PBEsol gives fluorite-type platinum dialuminide (remark: without LO-TO splitting) an ω_max(Γ) of 298 1/cm.
PBEsol gives NiAs-type PtSb (space group P63/mmc) (remark: without LO-TO splitting) an ω_max(Γ) of 188 1/cm.
r²SCAN+rVV10 gives rhombohedral TlAcTe2 (space group R-3m) (remark: without LO-TO splitting) an ω_max(Γ) of 114 1/cm.
PBEsol predicts that NaCaAs (space group P4/nmm) (remark: without LO-TO splitting) has an ω_max(Γ) of 237 1/cm.
r²SCAN predicts that orthorhombic vanadium pentoxide (space group Pmc21) (remark: without LO-TO splitting) has an ω_max(Γ) of 1083 1/cm. In experiments on V2O5 (layered V2O5 (PDF 41-1426), Pmmn), the highest zone-centre phonon is 996 cm⁻¹ (powder, operando Raman spectroscopy).
r²SCAN+rVV10 gives LiSrLaSe3 (space group Imm2) (remark: without LO-TO splitting) an ω_max(Γ) of 181 1/cm.
PBEsol predicts that trigonal TaNbSi (space group P3m1) (remark: without LO-TO splitting) has an ω_max(Γ) of 423 1/cm.
r²SCAN gives rhombohedral CaGeTe2 (space group R-3m) (remark: without LO-TO splitting) an ω_max(Γ) of 194 1/cm.
PBE gives Pb2NbTiO6 (space group P4/mmm) (remark: without LO-TO splitting) an ω_max(Γ) of 588 1/cm.
PBEsol gives antifluorite rubidium selenide (-1.5% biaxial strain parallel to (001)) (remark: without LO-TO splitting) an ω_max(Γ) of 106 1/cm.
PET-OMAD-S (machine-learned potential) gives 4H-Au (space group P63/mmc) (remark: without LO-TO splitting) an ω_max(Γ) of 145 1/cm.
PBEsol gives α-magnesium bismuthide (space group P-3m1) (remark: without LO-TO splitting) an ω_max(Γ) of 231 1/cm.
AM05 gives alpha-tin (space group Fd-3m) (at 2 gigapascals) (remark: without LO-TO splitting) an ω_max(Γ) of 193 1/cm. In the lab, Sn (diamond cubic (alpha-Sn), Fd-3m) shows a highest zone-centre phonon of 198 cm⁻¹ (film, 300 K, Raman spectroscopy).
PET-OMat-S (machine-learned potential) predicts that wurtzite ZnS (space group P63mc) (remark: without LO-TO splitting) has an ω_max(Γ) of 323 1/cm. Experimentally, ZnS (F-43m) has a highest zone-centre phonon of 277.5 cm⁻¹ (16 K, Raman scattering).
r²SCAN gives AlB2-type niobium diboride (uniaxial strain ∥ [11-20]: +1%) (remark: without LO-TO splitting) an ω_max(Γ) of 792 1/cm.
PET-OMat-S (machine-learned potential) gives tetragonal Ga2AlP2As (space group I-4m2) (remark: without LO-TO splitting) an ω_max(Γ) of 422 1/cm.
PBEsol gives tetragonal GaAl2P3 (space group I-4m2) (remark: without LO-TO splitting) an ω_max(Γ) of 447 1/cm.
PBEsol gives tetragonal WMoSi4 (space group P4/mmm) (remark: without LO-TO splitting) an ω_max(Γ) of 442 1/cm.
r²SCAN+rVV10 gives tetragonal NaBBr4 (space group I-42m) (remark: without LO-TO splitting) an ω_max(Γ) of 575 1/cm.
r²SCAN+rVV10 predicts that Te4O9 (space group R-3) (remark: without LO-TO splitting) has an ω_max(Γ) of 802 1/cm.
MACE-MPA-0 (machine-learned potential) predicts that hexagonal Zr2TaHfN4 (space group P-6m2) (remark: without LO-TO splitting) has an ω_max(Γ) of 623 1/cm.
PBEsol predicts that α-sodium cobalt oxide (remark: without LO-TO splitting) has an ω_max(Γ) of 577 1/cm. When NaCoO2 (R-3m) is measured, the highest zone-centre phonon is 586 cm⁻¹ (powder, Raman scattering).
r²SCAN gives tetragonal sodium tetrafluoroborate (space group I41/a) (remark: without LO-TO splitting) an ω_max(Γ) of 1101 1/cm.
r²SCAN+rVV10 predicts that orthorhombic LiAu2I3 (space group Fmmm) (remark: without LO-TO splitting) has an ω_max(Γ) of 207 1/cm.